Q: What does DFT (PBEsol) give for Ti2MoAl [P4/mmm]?
A: The incompressibility is 146 GPa.

Q: What does DFT (r2SCAN) give for the 193Ir Mössbauer resonance in La5Ir2AuIn2 [No. 127]?
A: The isomer shift at Ir nuclei with respect to a metallic Ir absorber is 2.85 mm/s.

Task: estimate the DFT (r2SCAN) result for Ta2AlCo5 [No. 21].
Answer: unit-cell parameter a 5.151 Å, b 7.533 Å, lattice constant c 5.202 Å, theoretical density 11.24 g cm⁻³, mean nearest-neighbour distance 2.524 Å and shortest bond length from Al to its first coordination sphere 2.533 Å

Q: What does r2SCAN with HSE06 band edges give for interstitial H in CdZn4Se5 [R3m] (in the growth that favours it most)?
A: The formation energy (EF = Eg/2) is 1.85 eV.

Task: estimate the r2SCAN+U result for Magnéli phase V5O9 [P-1].
Answer: formation energy per atom -2.50 eV atom⁻¹
Measurements on V5O9 (P-1) find a formation enthalpy of -3380.4 kJ/mol (298 K).

Task: estimate the DFT (LDA) result for MgY3C [No. 221] (+1% strain applied along the [110] axis).
Answer: N(E) within ~0.2 eV of EF 1.405 states/eV per atom

Task: estimate the r2SCAN+U result for NiSn3F9 [No. 9].
Answer: nearest-neighbour bond length d(Ni–F) 1.98 Å and nearest-neighbour bond length d(Sn–F) 2.03 Å

Task: estimate the r2SCAN+U+rVV10 result for CsCd2VCl8 [P-1].
Answer: formation energy per atom -1.52 eV atom⁻¹

Task: estimate the DFT (r2SCAN) result for LaAgO3 [Pbcm] (at 300 K).
Answer: phononic part of the thermal conductivity 7.5 W m-1 K-1, isotopically pure κph 7.5 W m-1 K-1, lattice thermal conductivity at a grain size of 100 nm 4.1 W m-1 K-1, lattice thermal diffusivity 3.3 mm²/s, ρc_v 2.26 MJ/(m³ K) and mode-heat-capacity-weighted average anharmonic linewidth as a percentage of frequency 1.9

Task: estimate the DFT (r2SCAN) result for SrSn5 [Immm].
Answer: plasma energy 5.98 eV, Fermi-surface rms average of vF 9.94 ×10⁵ m/s, resistivity–mean free path product (ρλ) 15.1 ×10⁻¹⁶ Ω m², ħω_p,min 3.81 eV, largest intraband plasma frequency 6.94 eV and resistivity × MFP along the best axis 11.6 ×10⁻¹⁶ Ω m²

Task: estimate the DFT (PBEsol) result for Ti2TaSi6 [No. 21].
Answer: Debye temperature ΘD from the average sound velocity 666.4 K

Task: estimate the DFT (r2SCAN) result for W5Rh [No. 123].
Answer: N(E) within ~0.2 eV of EF 0.978 states/eV per atom, VRH-averaged elastic modulus E 275.6 GPa, C33 388.4 GPa and C44 124.4 GPa

Task: estimate the DFT (LDA) result for AsSe [No. 14].
Answer: calculated min. direct gap 1.281 eV

Q: What does DFT (PBEsol) give for CaY2O4 [No. 227]?
A: The arithmetic mean of the Voigt and Reuss shear moduli is 48.46 GPa, the VRH-averaged elastic modulus E is 128.2 GPa, the C11 is 165.8 GPa, the C12 is 97.45 GPa and the C44 is 61.22 GPa.

Q: What does r2SCAN+rVV10 give for kolbeckite (ScPO4·2H2O)?
A: The mean atomic volume is 10.2 Å³ per atom.
When it is measured, the volume is 10.27 Å³/atom (293 K, diffraction).

Q: What does DFT (r2SCAN) give for HfIrSi [No. 62]?
A: The theoretical density is 14.07 g cm⁻³, the decomposition energy (negative if stable) is -116 meV atom⁻¹, the cohesive energy per atom is 7.21 eV atom⁻¹ and the Fermi-level density of states is 0.58 per eV per atom.

Task: estimate the r2SCAN with spin–orbit coupling result for mobile electrons in Ba2MgTeO6 [No. 225].
Answer: Seebeck coefficient S at room temperature and doping concentration 1e+18 cm⁻³ -367 μV/K, Seebeck coefficient S at room temperature and doping concentration 1e+19 cm⁻³ -180 μV/K and Seebeck coefficient S at room temperature and doping concentration 1e+20 cm⁻³ -53 μV/K

Task: estimate the vdW-DF3-opt1 result for Au3Cu2 [No. 166] (remark: doubtful: it includes the strain energy of another functional's geometry).
Answer: formation energy per atom 0.02 eV atom⁻¹

Q: What does DFT (r2SCAN) give for the (10-10) surface of Ba2H3Br [P-3m1] (ending in half a plane of HBr over BaH, from the bulk band edges)?
A: The valence band maximum below the vacuum level is 4.46 eV.

Task: estimate the vdW-DF-C09 result for CaLaAuCu [No. 216].
Answer: formation energy per atom -0.41 eV atom⁻¹

Task: estimate the DFT (r2SCAN) result for Y5Ge3 deposited on Ge(111).
Answer: interfacial energy σ -0.0456 J/m2

Task: estimate the r2SCAN+U result for YCrO4 [No. 88].
Answer: ratio of bulk modulus to shear modulus 2.52, longitudinal sound velocity 7.02 km/s, S-wave velocity VS 3.58 km/s, Debye sound velocity vD 4.01 km/s, Debye characteristic temperature 525 K and minimum phonon thermal conductivity 1.5 W m-1 K-1

Task: estimate the DFT (r2SCAN) result for substitutional silver on the tantalum site in A15 Ta3Au (1 out of 24).
Answer: unit-cell parameter a 5.213 Å, average distance from the dopant site to its 14 nearest neighbors 3.037 Å and volumetric strain based on volume per atom -0.177 %

Q: What does DFT (r2SCAN) give for In3Ga4 [I4/mmm]?
A: The (ρλ)_max (worst transport axis) is 10.0 ×10⁻¹⁶ Ω m².

Q: What does DFT (r2SCAN) give for Y6TeO12 [R-3]?
A: The calculated direct band gap is 3.85 eV.

Task: estimate the DFT (r2SCAN) result for MnIrS3 [No. 148] (temperature: 600 K) (remark: metallic, and in good metals electrons carry most of the heat; the lattice part leaves out scattering by electrons, so may be too high).
Answer: phononic part of the thermal conductivity 3.3 W m-1 K-1, isotopically pure κph 3.3 W m-1 K-1, lattice thermal conductivity at a grain size of 100 nm 2.2 W m-1 K-1, lattice thermal diffusivity 1.4 mm²/s, ρc_v 2.31 MJ/(m³ K) and mode-heat-capacity-weighted average anharmonic linewidth as a percentage of frequency 2.6

Task: estimate the hybrid DFT (HSE06) result for Li2AgBi3Se6 [No. 12].
Answer: calculated electronic band gap 1.06 eV

Task: estimate the r2SCAN+rVV10 result for C19H16N2O [P-1].
Answer: ΔE(VB1–VB2) 0.08 eV

Q: What does DFT (r2SCAN) give for HP2-SiS2?
A: The mean Bader effective charge QB of Si is 2.68 e and the mean Bader effective charge QB of S is -1.34 e.

Q: What does DFT (r2SCAN) give for PdGeTe [No. 198]?
A: The N(EF) with SOC is 0.22 per eV per atom.

Task: estimate the r2SCAN+rVV10 result for Heusler Ni2HfAl [No. 225].
Answer: atomization energy per atom 5.70 eV atom⁻¹

Q: What does hybrid DFT (HSE06) give for RbLiUS3 [No. 63]?
A: The calculated electronic band gap is 2.71 eV.